Calculated properties

We ran r2SCAN+rVV10 on NaErTi2O6 in Pmn2_1 and found that its static dielectric constant is 76.
When LiMgBN2 in I-4m2 is calculated with DFT (r2SCAN), the static dielectric constant is 5.
We ran DFT (r2SCAN) on BaBr2F8 in I-4 and found that its static dielectric constant is 9.
When AgV2F12 in P-1 is calculated with r2SCAN+rVV10 and HSE06, the static dielectric constant is 6.
We ran DFT (r2SCAN) on NaSb3F10 in P6_3 and found that its static dielectric constant is 11.
When Na2MgGeS4 in I-42m is calculated with DFT-PBEsol, the static dielectric constant is 12.
We ran DFT (r2SCAN) on Sm2O2Te in I4/mmm and found that its static dielectric constant is 21.
When ordered KTlSe0.5S1.5 in Fmm2 is calculated with DFT-PBEsol, the static dielectric constant is 12.
We ran DFT (r2SCAN) on ordered Cd0.8Mg0.2Se in I-4m2 and found that its static dielectric constant is 9.
When BNbO4 in F-43m (+1% biaxial strain in the (001) plane) is calculated with DFT (r2SCAN), the static dielectric constant is 6.
We ran DFT (r2SCAN) on KAlAs2O7 in P-1 and found that its static dielectric constant is 10.
We ran DFT (LDA) on Sr2CdH6 in Fm-3m (remark: doubtful) and found that its static dielectric constant is 25.
We ran DFT (r2SCAN) on Ca2TeF2 in I4/mmm and found that its static dielectric constant is 14.
We ran hybrid DFT (HSE06) on BiMg2VO6 in Cmcm and found that its static dielectric constant is 12.
When BaSWO6 in P3 is calculated with DFT-PBEsol, the static dielectric constant is 14.
We ran r2SCAN and HSE06 on quadruple perovskite SrCu3Sn4O12 and found that its static dielectric constant is 12.
We ran r2SCAN and r2SCAN+rVV10 on vacancy-ordered double perovskite Rb2PtI6 (remark: has imaginary modes) and found that its static dielectric constant is 9.
We ran DFT-PBEsol on MgCd2ZnSe4 in Pmm2 (remark: doubtful) and found that its static dielectric constant is 10.
When KInW2O8 in P-3m1 is calculated with DFT (r2SCAN), the static dielectric constant is 6.
We ran r2SCAN and HSE06 on SrIrF6 in R-3 and found that its static dielectric constant is 5.
When Ba3V4O13 in C2/c is calculated with r2SCANh, the static dielectric constant is 10. As measured, it has a static permittivity of 9.6 (polycrystal, microwave dielectric measurement).
When CaTe2O5 in P2_1/c is calculated with r2SCAN+D4, the static dielectric constant is 12. Experimentally, CaTe2O5 (phase not stated) has a static permittivity of 19.3 (ceramic, at 10 GHz).
When BaCdB2O5 in C2 is calculated with DFT (r2SCAN), the static dielectric constant is 9.
We ran DFT (r2SCAN) on Na2LaTlI6 in R3 (under 3 GPa) and found that its static dielectric constant is 8.